DFT results

cubic YHO in F-43m by an estimate of Ce³⁺'s light (PBEsol ΔSCF and a learned potential's force constants) → Ce(III) luminescence Stokes shift (est.) 0.21 eV, estimated FWHM of each of the two Ce³⁺ emission bands at room temperature 256 meV